formula	volume of the unit cell (measured) [Å³]
NdCrS2O (C2/m, Z = 4, diffraction)	331
LaH2 (Fm-3m, 12 atoms per cell, diffraction)	182
EuAl3Pb2O8 (Pn-3m, Z = 4, diffraction)	846
Gd3WO6Cl3 (P63/m, 26 atoms per cell, single crystal, single-crystal XRD)	379.9
Mn3O4 (I41/amd, Z = 4, powder, 300 K, time-of-flight neutron diffraction)	314
NaHF2 (R-3m, hexagonal axes, 12 atoms per cell, diffraction)	152.5
KH6C6SIO4 (P21/c, 76 atoms per cell, 296 K, diffraction)	1028
Hg3Te2Cl2 (cubic, I213, Z = 4)	812.2
NiAl (CsCl type, Pm-3m, Z = 1, phase in Cr-NiAl eutectic)	24.14
OsS2 (pyrite, Pa-3, 12 atoms per cell)	176.3
ZrB12 (cubic, Fm-3m, 52 atoms per cell)	406.5
URu3B2 (hexagonal CeCo3B2 type, P6/mmm, Z = 1, subcell)	76.87
BaSbClO2 (Cmcm, 20 atoms per cell, crystal structure determination)	412.6
KPH2SO3 (Cm, 16 atoms per cell, 293 K, diffraction)	230.4
DyVO4 (ZrSiO4 type, I41/amd, Z = 4)	315.2
Cs2KAgF6 (Fm-3m, Z = 4, diffraction)	772.4
DyMg2 (MgZn2 type (C14), P63/mmc, 12 atoms per cell)	306.3
SeO2 (tetragonal, P42/mbc, Z = 8)	352.4
As4S3 (Pnma, 28 atoms per cell, diffraction)	730.2
LaF3 (P-3c1, 24 atoms per cell, diffraction)	329.8
Cu2S (β, hexagonal, P63/mmc, 6 atoms per cell, high-temperature phase, 376.5-708 K)	91.34
Na2MoO4 (Fd-3m, 56 atoms per cell, 298 K, diffraction)	755.8
Mg2SnO4 (spinel, Fd-3m, Z = 8)	644.7
ZnH8C6O4 (P2/c, 76 atoms per cell, 123 K, diffraction)	714.7